X2 phase YSO (Y2SiO5) was studied in r2SCAN meta-GGA, where its equilibrium volume at room temperature equals 13.53 Å³ per atom, its density at room temperature equals 4.39 g/cm3, its static-lattice bulk modulus equals 97 GPa, its C_p(300 K) equals 144.8 J/(mol K) and its specific heat c at room temperature equals 0.506 J g⁻¹ K⁻¹. In the lab, it shows a volume of 13.83 Å³/atom (diffraction), a density of 4490 kg/m³ (I2/a setting) and a bulk modulus of 108 GPa (X2, ceramic). Within r2SCAN meta-GGA, Hf2MnPt (P4/mmm) is found to have an energy above the convex hull of 155 meV per atom, a cohesive energy of the solid of 5.95 eV atom⁻¹, a D(E_F) of 0.80 per eV per atom, a bare Sommerfeld coefficient of 7.52 mJ/(mol K²), a ρ of 14.17 g/cm3 and a formation energy per atom including spin-orbit coupling of -0.546 eV atom⁻¹. ordered Sc0.2In0.8N (P3m1) was studied in PET-MAD, harmonic, on a structure that the potential relaxed and DFT didn't, where its edge ratio ν_high/ν_low of the lowest-lying vibrational band gap predicted by an ML potential (1 for a gapless spectrum) equals 1, its zero-point energy from a machine-learned potential equals 63.0 meV per atom and its vibrational entropy at 298 K from a machine-learning potential equals 43.0 J/(mol K). YTa6C3S6 (C2/m) was studied in r2SCAN meta-GGA, where its energy above the convex hull equals 9 meV per atom, its cohesive energy of the solid equals 7.00 eV atom⁻¹, its D(E_F) equals 0.23 per eV per atom, its bare Sommerfeld coefficient equals 8.8 mJ/(mol K²), its ρ equals 8.69 g/cm3 and its formation energy per atom including spin-orbit coupling equals -1.222 eV atom⁻¹.